Computed values

With r2SCAN meta-GGA, we obtain for Zn5AuRh6 (Immm) a density of electronic states at εF of 0.78 per eV per atom.

With r2SCAN meta-GGA, we obtain for Ba5Sb2O2 (Ima2) an electronic contribution to the dielectric constant from r2SCAN of 6.79.

With r2SCAN meta-GGA, we obtain for WVNbTa (F-43m) (remark: metallic, and in good metals electrons carry most of the heat) an electronic thermal conductivity from the Wiedemann–Franz law at 300 K of 51 W/mK, a ratio of bulk to shear moduli (K/G) of 2.55, a longitudinal elastic wave velocity (vl) of 4.80 km s⁻¹, a sound velocity vT (shear mode) of 2.44 km s⁻¹, a Debye-averaged speed of sound of 2.73 km s⁻¹, a θ_Debye of 319 K and a κL,min of 0.83 W/mK.

Calculations on TiMg6O8 (Fm-3m) (-0.75% uniaxial deformation along [001]) with DFT-LDA yield a lowest q = 0 optical phonon frequency ν_opt (minus sign if imaginary) of 197.2 1/cm.

Calculations on Sn4Ni3 (C2/m) with G₀W₀@r2SCAN yield an excited-electron lifetime at 2 eV from one-shot GW of 10.2 fs, an electron λ_inel (2 eV, G₀W₀) of 9.6 nm, an electron λ_inel (5 eV, G₀W₀) of 2.8 nm, a G0W0 hole lifetime at 2 eV of 5.5 fs and an inelastic scattering length of holes at 2 eV in the G0W0 approximation of 0.5 nm.

Calculations on ordered Mg0.25Cd0.5Zn0.25Se (I-4) with r2SCAN+rVV10 and r2SCAN yield a peak electromechanical coupling k² of the shear thickness mode of 2.0 %, a largest thin-film piezoelectric coefficient e31,f of 0.22 C/m² and a max. energy harvesting FoM of 0.6 GPa.

Calculations on spinel cadmium chromium sulfide (Fd-3m) with HSE06 hybrid DFT yield a calculated Eg of 1.98 eV. Experimentally, CdCr2S4 (Fd-3m) has an optical gap of 1.57 eV (optical absorption edge at room temperature).

Calculations on CaHPO3·H2O (P21/c) with r2SCAN + spin-orbit coupling yield a SOC-induced valence-band spin splitting of 0.00 meV, a valence-band spin-splitting coefficient α of 0.00 eV Å, a conduction band spin-splitting energy of 0.00 meV and a CB spin-splitting coefficient α of 0.00 eV Å.

With r2SCAN+rVV10, we obtain for Sr6AsN2I3 (C2/m) a formation energy of -1.44 eV per atom.

With r2SCAN+rVV10, we obtain for C16H21AlClN (P-1) an E_above_hull of 152 meV atom⁻¹, a crystal binding energy relative to isolated atoms of 4.70 eV per atom and a ρ of 1.28 g/cm3.

With DD-r2SCANH, we obtain for Ag2ZnSiTe4 (I-4) a calculated widest gap in the density of states around EF of 1.682 eV and a calculated gap between the highest occupied and lowest unoccupied levels of 1.682 eV.

With r2SCAN + spin-orbit coupling, we obtain for positive charge carriers (holes) in AlCd2AgS4 (I-42m) a thermoelectric power at 900 K and a carrier density of 1e+18 cm⁻³ of 820 μV/K, a thermoelectric power at 900 K and a carrier density of 1e+19 cm⁻³ of 622 μV/K, a thermoelectric power at 900 K and a carrier density of 1e+20 cm⁻³ of 423 μV/K and a thermoelectric power at 900 K and a carrier density of 1e+21 cm⁻³ of 222 μV/K.